{"formula": "half-Heusler HfCoSb", "xc": "LAK", "shear modulus of a randomly oriented polycrystal [GPa]": 89.0, "polycrystalline elastic modulus E [GPa]": 220, "Poisson's ratio (polycrystalline average)": 0.236, "elastic stiffness coefficient c11 [GPa]": 286, "elastic stiffness coefficient c12 [GPa]": 65.4, "elastic stiffness coefficient c13 [GPa]": 65.4, "experimental value": "Young's modulus = 192 GPa (sound velocities)"}
{"formula": "orthorhombic Ag1 Sc2 Zn3", "sg": "Pmm2, #25", "xc": "r2SCAN meta-GGA", "bare plasma frequency ω_pl [eV]": 4.59, "v_F,rms [×10⁵ m/s]": 4.92, "resistivity–mean free path product (ρλ) [×10⁻¹⁶ Ω m²]": 12.5, "minimum unscreened plasma frequency [eV]": 3.56, "ω_p,max [eV]": 5.89, "ρλ along the most favorable axis [×10⁻¹⁶ Ω m²]": 8.22}
{"formula": "monoclinic As1 Rh1 Sb1", "sg": "P21/c, #14", "case": "electrons", "xc": "r2SCAN + SOC", "remark": "The undoped crystal's own electrons and holes change the coefficient by 10 μV/K or more up to 10¹⁹ per cm³ at 600 K and up to 10²⁰ at 900 K, and the second set's often at heavier doping and lower temperature too. Those values, of which some even have their sign reversed, hang on the gap, and on giving electrons and holes the same relaxation time. r2SCAN usually makes a gap too narrow. HSE06 gives these bands a gap of 0.59 eV", "(PF/τ)_max (300 K, abs(S) ≥ 100 μV/K) [×10¹⁰ W/(m K² s)]": 13}
{"formula": "Hf6MnFe5", "sg": "Immm", "xc": "r2SCAN meta-GGA", "real part of the dielectric function at 633 nm": 14, "imaginary part of the dielectric function at 633 nm": 27}